Q: What does DFT (PBEsol) give for Mn<sub>6</sub>CoPtNi<sub>4</sub> in Amm2?
A: The V/N is 12 Å³/atom.

Task: estimate the r2SCAN+rVV10 result for orthorhombic BaI<sub>2</sub> in Pnma.
Answer: V/N 42 Å³/atom
Experimentally, it has a volume of 42.18 Å³/atom (diffraction).

Q: What does DFT (PBEsol) give for ZrPd<sub>5</sub> in Cmmm?
A: The V/N is 15 Å³/atom.

Q: What does r2SCAN+rVV10 give for Ga<sub>2</sub>Te<sub>5</sub> in Pnnm?
A: The V/N is 33 Å³/atom.

Q: What does PET-OMAD-S (machine-learned potential) give for Ga<sub>2</sub>AlNAs<sub>2</sub> in P3m1?
A: The V/N is 19 Å³/atom.

Q: What does DFT-LDA give for AgInSe<sub>2</sub> in R-3m (uniaxial strain ε = -1.5% along [1-100])?
A: The V/N is 21 Å³/atom.
Experimentally, unstrained AgInSe2 (I-42d) has a volume of 27.27 Å³/atom (diffraction).

Task: estimate the DFT (PBEsol) result for Sr<sub>2</sub>Ga<sub>2</sub>O<sub>5</sub> in C2/m.
Answer: V/N 13 Å³/atom

Q: What does BEEF-vdW give for CoPt2Cu in P4/mmm?
A: The V/N is 14 Å³/atom.

Q: What does r2SCAN+rVV10 give for NiPd<sub>2</sub>P<sub>4</sub>S<sub>2</sub> in P2<sub>1</sub>/c?
A: The V/N is 17 Å³/atom.

Task: estimate the DFT (r2SCAN) result for La<sub>3</sub>Rh<sub>4</sub>Ga<sub>4</sub> in C2/m.
Answer: V/N 21 Å³/atom

Q: What does DFT (r2SCAN) give for Ti<sub>2</sub>RuZn in P4/mmm?
A: The V/N is 15 Å³/atom.

Q: What does PET-MAD-S 1.6+D3(BJ) (machine-learned potential) give for BaCa2As2 in P-3m1?
A: The V/N is 32 Å³/atom.